{"formula": "MgCa₄Sr", "sg": "P4/mmm", "xc": "PBEsol", "lowest optical phonon at the zone centre (negative if imaginary) [cm⁻¹]": 59.47, "resistivity from phonons at 300 K (in the basal plane) [μΩ cm]": 20.73, "resistivity from phonons at 300 K (along c) [μΩ cm]": 28.22, "electron-phonon coupling constant λ": 0.189, "electrons' mean free path at 300 K [nm]": 8.608}
{"formula": "sodium yttrium double carbonate (NaY(CO₃)₂)", "sg": "C2/c", "xc": "r2SCAN", "hole mass (at 12° from [101]) [m_e]": 1.9, "hole mass (along b) [m_e]": 2.0, "hole mass (at 7° from [10−1]) [m_e]": 17}
{"formula": "In₄C₂SSe", "sg": "I4̄", "xc": "PET-OMAD-S (machine-learned potential)", "shear modulus (Hill average) [GPa]": 35.70, "Young's modulus (Hill average) [GPa]": 92.88, "elastic constant C11 [GPa]": 110.7, "elastic constant C12 [GPa]": 61.31, "elastic constant C13 [GPa]": 62.51, "elastic constant C33 [GPa]": 105.9}
{"formula": "Zn₂PN₃", "sg": "Cmc2₁", "case": "temp. 300 K", "xc": "r2SCAN", "frequency below which heat is carried (50%) [cm-1]": 70, "frequency below which heat is carried (90%) [cm-1]": 122}
{"formula": "Tl3ClBr2", "sg": "P-3m1", "xc": "MACE-MPA-0 (machine-learned potential)", "bulk modulus [GPa]": 18}
{"formula": "FeTc3O12", "sg": "R3c", "xc": "r2SCAN", "field gradient Vzz (Fe) [×10²¹ V/m²]": -0.80, "field gradient's asymmetry (Fe)": 0.00, "field gradient Vzz (Tc) [×10²¹ V/m²]": -3.77, "field gradient's asymmetry (Tc)": 0.32, "quadrupole coupling size (Tc) [MHz]": 11.8, "highest NQR line (Tc) [MHz]": 1.95}
{"formula": "fluorite uranium(IV) oxide", "xc": "r2SCAN+U", "energy above hull [meV/atom]": 14, "density [g/cm³]": 10.86, "experiment": "density = 10.97 g/cm³ (ceramic, sintered)"}
{"formula": "MgCrBO4", "sg": "Pnma", "xc": "r2SCAN+U", "field gradient Vzz (Mg) [×10²¹ V/m²]": 1.11, "field gradient's asymmetry (Mg)": 0.24, "quadrupole coupling size (Mg) [MHz]": 5.35, "highest NQR line (Mg) [MHz]": 1.59, "field gradient Vzz (Cr) [×10²¹ V/m²]": -3.33, "field gradient's asymmetry (Cr)": 0.83}
{"formula": "VMnMgF₆", "sg": "P4₂nm", "xc": "r2SCAN+U", "electrons per atom (filled shells, Mn 3d)": 5.1, "band centre from the valence band top (filled shells, Mn 3d) [eV]": -3.71, "electrons per atom (filled shells, V 3d)": 3.4, "band centre from the valence band top (filled shells, V 3d) [eV]": -0.75, "electrons per atom (filled shells, F 2p)": 5.8, "band centre from the valence band top (filled shells, F 2p) [eV]": -6.50}
{"formula": "ordered Hg₀.₅Zn₀.₅Se", "sg": "Cm", "xc": "HSE06+SOC", "undoped Seebeck coefficient with scattering by density of states (600 K) [μV/K]": -704, "undoped Seebeck coefficient with scattering by density of states (900 K) [μV/K]": -464}
{"formula": "tolovkite (IrSbS)", "sg": "P2₁3", "xc": "PET-OMAD-S (machine-learned potential)", "volume [Å³/atom]": 18.2, "experiment": "IrSbS (Pca21): volume = 18.23 Å³/atom (diffraction)"}
{"formula": "carbon ditelluride (CTe₂)", "sg": "Pbcn", "xc": "rMS-RPBEl", "remark": "doubtful", "mean electron effective mass [m_e]": 0.78}
{"formula": "SnAl₄O₇", "sg": "Pmn2₁", "case": "Cl_O, 4b (0.15, 0.2, 0.66)", "xc": "r2SCAN with HSE06 band edges", "remark": "further charges may be stable", "transition level above valence band (+1/0) [eV]": 3.77, "transition level below conduction band (+1/0) [eV]": 0.90}
{"formula": "Zn₈MgSc₃", "sg": "P3m1", "xc": "r2SCAN", "unscreened plasma energy of free electrons [eV]": 3.06, "least unscreened plasma energy over polarisations [eV]": 2.44, "lowest plasmon [eV]": 13.03, "plasmonic quality −ε1/ε2 at 633 nm": 0.49, "sunlight absorbed by an opaque piece [%]": 36, "daylight through a 10 nm film [%]": 26}
{"formula": "ferrous chromate (FeCrO₄)", "sg": "I4₁md", "xc": "r2SCAN+U", "bulk modulus [GPa]": 219}
{"formula": "Ga₁₀PdSr₃O₂₀", "sg": "C2/m", "xc": "r2SCAN", "gap slope with pressure [meV/GPa]": -18.8, "calculated gap slope with log volume [eV]": 1.99, "calculated least direct gap slope with log volume [eV]": 2.19, "hydrostatic bulk modulus [GPa]": 106}
{"formula": "AuBa₂P", "sg": "Fm3̄m", "case": "+1.5% isotropic strain within the (111) plane", "xc": "rSCAN", "calculated smallest direct gap [eV]": 1.123}
{"formula": "Sn₃Ti₂C₅", "sg": "P3m1", "xc": "r2SCAN", "volume [Å³/atom]": 14.7}
{"formula": "Zn₃LaMg₄", "sg": "P4/mmm", "xc": "HSE06", "calculated band gap [eV]": 0.00}
{"formula": "Ti₆ON", "sg": "P3̄1c", "xc": "r2SCAN", "plasma frequency [eV]": 2.16, "rms Fermi velocity [×10⁵ m/s]": 2.27, "resistivity times mean free path [×10⁻¹⁶ Ω m²]": 24.4, "lowest plasma frequency [eV]": 1.56, "highest plasma frequency [eV]": 3.02, "resistivity times mean free path along best axis [×10⁻¹⁶ Ω m²]": 12.6}
{"formula": "C₁₈H₃₀CdN₄O₆S₂", "sg": "P1̄", "xc": "r2SCAN+rVV10", "hole mass (at 2° from [10−1]) [m_e]": 4.0, "hole mass (at 3° from the normal to the ac plane) [m_e]": 38}
{"formula": "UPt4Au", "sg": "F-43m", "xc": "r2SCAN", "volume [Å³/atom]": 17.9}
{"formula": "ordered inverse spinel magnesium indate", "sg": "P4₁22", "case": "temp. 300 K", "xc": "r2SCAN", "frequency below which heat is carried (50%) [cm-1]": 51, "frequency below which heat is carried (90%) [cm-1]": 96}
{"formula": "Sr2EuRuO6", "sg": "P21/c", "case": "151Eu Mössbauer spectrum", "xc": "r2SCAN", "isomer shift against EuF3 (Eu) [mm/s]": 2.5}
{"formula": "YbBO3", "sg": "R-3c", "case": "at 300 K", "xc": "r2SCAN", "median free path (heat carriers) [nm]": 24, "median speed (heat carriers) [km/s]": 2.7, "median lifetime (heat carriers) [ps]": 8.0}
{"formula": "IrCaGe₂", "sg": "Immm", "xc": "r2SCAN", "permittivity at 633 nm (ε1)": -1.9, "permittivity at 633 nm (ε2)": 14}
{"formula": "C₃₀H₂₄Cl₆N₄O₈Zn₂", "sg": "P1̄", "xc": "r2SCAN+rVV10 shifted to the HSE06 gap", "refractive index at 589 nm (at 29° from c)": 1.64, "refractive index at 589 nm (at 43° from a)": 1.87, "refractive index at 589 nm (at 24° from b)": 2.02}
{"formula": "verbeekite (palladium diselenide)", "xc": "r2SCAN", "lattice thermal conductivity along a at 300 K by the Boltzmann equation in r2SCAN [W/(m K)]": 8.52, "lattice thermal conductivity along b at 300 K by the Boltzmann equation in r2SCAN [W/(m K)]": 4.92, "lattice thermal conductivity along c at 300 K by the Boltzmann equation in r2SCAN [W/(m K)]": 10.97, "free path beyond which half of the heat is carried at 300 K by the Boltzmann equation in r2SCAN [nm]": 47.8, "mean lattice thermal conductivity with one isotope of each element at 300 K by the Boltzmann equation in r2SCAN [W/(m K)]": 8.61, "share of the heat-carrying phonons' scattering that is by four-phonon collisions at 300 K by the Boltzmann equation in r2SCAN [%]": 8.0, "experiment": "PdSe2 (Pbca): thermal conductivity = 9.4 W/(m K) (nanostructure, 9.6 nm, in the basal plane, 295 K, suspended thermal bridge)"}
{"formula": "RbB₅O₆(OH)₄·2H₂O(100) slab", "sg": "Aea2", "case": "outermost layer H, subsurface O, O (out of O₂H), OH (out of O₂H), B, B and O, from the bulk band edges", "xc": "HSE06", "surface electron affinity [eV]": 1.05}
{"formula": "Cmcm ZrSi₂(010)/Fm3̄m SrS(100) stack", "xc": "r2SCAN+rVV10", "shortest distance across [Å]": 2.83}
{"formula": "Y₂GeS₅", "sg": "P2₁/c", "xc": "r2SCAN", "elastic constant (C46) [GPa]": 0.0}
{"formula": "Au₄Cu₂La", "sg": "I4/mmm", "xc": "r2SCAN", "interband ε2 (0.5 eV)": 87, "interband ε2 (0.75 eV)": 44, "interband ε2 (1 eV)": 34, "interband ε2 (1.25 eV)": 35, "interband ε2 (1.5 eV)": 24, "interband ε2 (2 eV)": 13}